DFT results

Task: estimate the r2SCAN+rVV10 result for K₃GdP₂S₈ (P2₁).
Answer: calculated E_g^dir 2.31 eV

Q: What does HSE06 give for Ba3AlBi3 (Cmce)?
A: The calculated E_g^dir is 0.76 eV, the calculated fundamental gap including spin–orbit effects is 0.19 eV and the calculated direct band gap with SOC is 0.19 eV.

In the lab, Cr2O3 (corundum, R-3c) shows a smallest direct gap of 3.2 eV (film, 300 K, UV-Vis-IR absorption).
Task: estimate the HSE06+D3 result for corundum-type chromia.
Answer: calculated E_g^dir 4.62 eV

Q: What does HSE06 give for Rb2KScBr6 (C2/m)?
A: The calculated E_g^dir is 4.77 eV and the calculated fundamental gap including spin–orbit effects is 4.72 eV.

Task: estimate the HSE06 result for KCe₂N₃ (P6₃/mmc).
Answer: calculated E_g^dir 2.47 eV, calculated fundamental gap including spin–orbit effects 2.33 eV and calculated direct band gap with SOC 2.33 eV

Task: estimate the HSE06 result for CsRb₄CuP₂ (P6₃/mmc).
Answer: calculated E_g^dir 1.09 eV and calculated fundamental gap including spin–orbit effects 0.87 eV

Q: What does HSE06 give for C₁₁H₁₄Cl₂N₂Sn (P1̄)?
A: The calculated E_g^dir is 3.71 eV, the calculated fundamental gap including spin–orbit effects is 3.57 eV and the calculated direct band gap with SOC is 3.71 eV.

Q: What does HSE06 give for Cm(CN₂)Cl (P2₁/m)?
A: The calculated E_g^dir is 4.94 eV and the calculated fundamental gap including spin–orbit effects is 4.46 eV.

Task: estimate the HSE06 result for Sr₃GeBr₂ (Immm).
Answer: calculated E_g^dir 0.46 eV

Q: What does r2SCAN+U+rVV10 give for In2TiF8 (C2/m)?
A: The calculated E_g^dir is 2.34 eV.

Q: What does HSE06 give for Ba₃SnTa₂O₉ (P3̄m1)?
A: The calculated E_g^dir is 2.61 eV, the calculated fundamental gap including spin–orbit effects is 2.50 eV and the calculated direct band gap with SOC is 2.53 eV.

Q: What does HSE06 give for Na₂PuBr₆ (Pnnm)?
A: The calculated E_g^dir is 2.17 eV.